DFT results

VCoGe2 (space group P4/nmm)
functional: r²SCAN
lattice constant a: 3.630 Å
unit-cell edge length c: 8.161 Å
crystallographic density D_x: 7.879 g/cc
average distance from each atom to its closest neighbor: 2.466 Å
shortest Co–X distance (X in the first shell): 2.320 Å
longest Co bond length in the first coordination shell: 2.792 Å

HfZn4 (space group Imma)
functional: r²SCAN
shear elastic modulus: 47 GPa
elastic modulus (E): 123 GPa

Y6SbP3Se2 (space group C2/m)
functional: r²SCAN
ε″ (interband, 3 eV): 8.0
ε″ (interband, 5 eV): 8.3

Tb2MgS4 (space group Pca21)
functional: r²SCAN
formation energy: -2.18 eV per atom

Y3AuSe2 (space group Immm)
functional: r2SCAN+rVV10
shear elastic modulus: 38.8 GPa
elastic modulus (E): 99.7 GPa
Poisson's ratio: 0.28
crystallographic density D_x: 7.01 g/cc
bulk modulus B: 77.2 GPa
universal anisotropic index: 1.1

LaCu3S3 (space group R-3)
functional: r²SCAN
root-mean-square displacement of La along one axis at 298 K: 0.085 Å
root-mean-square displacement of Cu along one axis at 298 K: 0.125 Å
root-mean-square displacement of S along one axis at 298 K: 0.092 Å

C15H17AgN2O2S (space group P-1)
functional: r2SCAN+rVV10
incompressibility: 13 GPa

Rb2MnP2S6 (space group P21/c)
functional: r2SCAN+rVV10
Rb rms displacement from equilibrium along a, ⟨u_a²⟩^(1/2), at 298 K: 0.190 Å
b-axis RMS displacement of Rb at 298 K: 0.174 Å
298 K rms displacement ⟨u_c²⟩^(1/2) of rubidium atoms: 0.161 Å
Mn rms displacement from equilibrium along a, ⟨u_a²⟩^(1/2), at 298 K: 0.107 Å
b-axis RMS displacement of Mn at 298 K: 0.162 Å
298 K rms displacement ⟨u_c²⟩^(1/2) of manganese atoms: 0.138 Å

GaAs (gallium arsenide), sulfur-on-arsenic substitution next to a tin-on-gallium substitution
functional: HSE06
E_b for S_As[+] + Sn_Ga[+] ⇌ (S_As-Sn_Ga)[2+] (energy cost of separating the pair): -0.48 eV
E_b for S_As[+] + Sn_Ga[+] + 2 e⁻ ⇌ (S_As-Sn_Ga)[0] (energy cost of separating the pair): 0.47 eV

GdBi30CrSe40S8 (space group P1)
functional: r2SCAN+rVV10
formation energy: -0.45 eV per atom

ZrRu(110)/AlSb(110) stack
functional: r2SCAN+rVV10
remark: this method failed a lab check: work of separation
ideal work of separation (W_sep): 2.27 J/m^2

C16H12CoN8 (space group P-1)
functional: r2SCAN+rVV10
volume: 10.5 Å³/atom
measured: volume = 11.13 Å³/atom (293 K, diffraction)

CaVO3, slab model of the (100) surface, thickness ~8 Å, S replacing the outermost O atoms
functional: GGA-PBEsol
WF: 4.80 eV

Y3IrO6 (space group R-3), yttrium interstitial
functional: r2SCAN with HSE06 band edges
ZPL of the conduction-band-to-defect transition (initial charge state 0): 2.36 eV
relaxation energy for electron capture in charge state 0: 0.88 eV
mean phonon energy ħω for electron capture at q = 0: 58 meV
classical barrier height E_b for radiationless electron capture at defect charge 0: 0.63 eV
PL peak position for radiative electron capture by the 0 charge state: 1.48 eV
FWHM at 300 K of the luminescence from electron capture by a centre of charge 0: 0.59 eV

SmCu4P2 (space group P42/mnm)
functional: r²SCAN
volume: 14.4 Å³/atom

InS (space group R-3m)
functional: r2SCAN+rVV10
first-neighbor distance r(In–S): 2.52 Å

CoGe (space group Pnma)
functional: r²SCAN
m_e*: 2.00 m0

CaAg2Sc2V2SiO12 (space group I41/acd)
functional: TASK
calculated TASK band gap indirectness (E_dir − E_g): 0.07 eV

Y2PdAl8 (space group P4/mmm)
functional: r²SCAN
formation energy: -0.51 eV per atom

Tl3Bi2MnSe6 (space group C2/m)
functional: r2SCAN+rVV10
μ_Mn: 4.15 Bohr magnetons

Y4Cu2ZnAl (space group R-3m)
functional: r²SCAN
density of states at the Fermi level: 0.68 per eV per atom

Mo4Cr3WMn4Ga4 (space group P-43m)
functional: GGA-PBEsol
average DOS within approximately ±0.4 eV of the Fermi level: 0.814 states/eV per atom
near-E_F spin polarization: -43.86 %
maximum atom-resolved spin moment: 1.298 Bohr magnetons

Fe4CoGa2 (space group R-3m)
functional: r²SCAN
incompressibility: 147 GPa

ZnSnF6 (zinc hexafluorostannate) (space group R-3), -1.5% biaxial strain parallel to (0001)
functional: HSE06+BSE
lowest direct exciton binding energy: 1.189 eV
n(589 nm) with excitonic effects: 1.560

La3CuGa2 (space group Pnma)
functional: r²SCAN
La 5d projected DOS at the Fermi level (states/eV per La atom): 0.64
La 4f projected DOS at the Fermi level (states/eV per La atom): 0.071
Cu 3d projected DOS at the Fermi level (states/eV per Cu atom): 0.085
Ga 4s projected DOS at the Fermi level (states/eV per Ga atom): 0.014
Ga 4p projected DOS at the Fermi level (states/eV per Ga atom): 0.47

Ca2ZnBiN (space group P4/mmm)
functional: r²SCAN
Zn quadrupolar coupling constant C_Q (absolute value): 39.4 MHz
highest-frequency Zn NQR line: 11.8 MHz
electric field gradient (EFG) V_zz at bismuth nuclei: -25.1 ×10²¹ V/m²
Bi quadrupolar asymmetry parameter η_Q: 0.00
Bi quadrupolar coupling constant C_Q (absolute value): 256 MHz
highest-frequency Bi NQR line: 42.7 MHz

Ca3Co(SeO3)4 (space group I41/a)
functional: HSE06
max. abs. magnetic moment per Co atom (within atomic spheres): 2.52 Bohr magnetons

Zr4AlN2 (space group P63/mmc)
functional: r²SCAN
crystallographic density D_x: 6.07 g/cc
formation energy with respect to competing phases: 80 meV/atom
atomisation energy per atom: 6.39 eV per atom
DOS at the Fermi level: 0.57 per eV per atom

Ag5(PO4)Te (space group P4/nmm)
functional: r²SCAN
number of 4d electrons per silver atom in filled states: 9.9
centroid of the occupied Ag 4d PDOS (E_VBM = 0): -3.48 eV
number of 3p electrons per phosphorus atom in filled states: 1.1
centroid of the occupied P 3p PDOS (E_VBM = 0): -6.63 eV
number of 2p electrons per oxygen atom in filled states: 5.1
centroid of the occupied O 2p PDOS (E_VBM = 0): -4.42 eV

Ti4SnSiN2 (space group P-6m2), O substituting for N, 1 in 8
functional: PBEsol+DMFT
largest local d moment surviving at long times in the paramagnet: 0.179 Bohr magnetons
largest unscreened (instantaneous) d-shell local moment: 1.600 Bohr magnetons

Sr3Rh4Zn4 (space group I-43m)
functional: r²SCAN
ε″ (interband, 3 eV): 9.1
ε″ (interband, 5 eV): 5.2

Co2NiPd2Al5 (space group P-1)
functional: MACE-MPA-0 (machine-learned potential)
VRH shear modulus G: 61.50 GPa
Young's modulus (Voigt–Reuss–Hill average): 164.3 GPa
Hill-averaged Poisson ratio: 0.336
aggregate compressional wave velocity V_P: 6.058 km s⁻¹
polycrystalline transverse sound velocity: 3.011 km s⁻¹
elastic Debye temperature θ_D: 429.6 K